First-principles data

Calculations on amorphous Al-Si-La-O-N (cation ratio Al:Si:La = 41:35:24, N/(N+O) = 0.34) with r2SCAN (remark: a learned potential made the glass) yield a formation energy E$_f$ of -2.533 eV/atom.
Calculations on orthorhombic Ni-Ir-Co compound NiIr$_3$Co$_4$ (space group No. 21) with optPBE-vdW yield a net magnetic moment μ of 0.76 μB/atom.
Calculations on rhombohedral Li$_2$AgLaCl$_6$ (lithium silver lanthanum chloride) (space group No. 146) with HSE06 yield a calculated energy band gap of 5.35 eV.
Calculations on orthorhombic SiNF (space group No. 31) with r2SCAN and r2SCAN+rVV10 (remark: signs depend on the cell's orientation) yield a clamped-ion electro-optic coefficient r$_{13}$ of 0.34 pm/V, a clamped-ion electro-optic coefficient r$_{51}$ of 0.35 pm/V, a clamped-ion electro-optic coefficient r$_{23}$ of -0.13 pm/V and a clamped-ion electro-optic coefficient r$_{42}$ of -0.11 pm/V.
Calculations on tetragonal ordered Hg$_{0.5}$Cd$_{0.5}$Te (space group No. 122) (temperature: 600, bands: hse06, carriers: holes, doping: 19) with perturbation theory (r2SCAN) yield a high-frequency dielectric constant used as input to AMSET of 10.8.
Calculations on orthorhombic Ca-In-Al compound CaInAl (space group No. 62) with r2SCAN yield a maximum ρλ over the transport axes of 38.2 ×10⁻¹⁶ Ω m².
Calculations on mobile electrons in monoclinic InSbSe (space group No. 8) with HSE06+SOC yield an absolute Seebeck coefficient S(T = 300 K) at doping level N = 1e+18 cm⁻³ of -329 μV K⁻¹, an absolute Seebeck coefficient S(T = 300 K) at doping level N = 1e+19 cm⁻³ of -147 μV K⁻¹ and an absolute Seebeck coefficient S(T = 300 K) at doping level N = 1e+20 cm⁻³ of -46 μV K⁻¹.
When K2SrTa2O7 (I4/mmm) is measured, the volume is 14.42 Å³/atom (diffraction). With SevenNet-0 (machine-learned potential), we obtain for Ruddlesden–Popper K$_2$SrTa$_2$O$_7$ a volume of 14.8 Å³ per atom.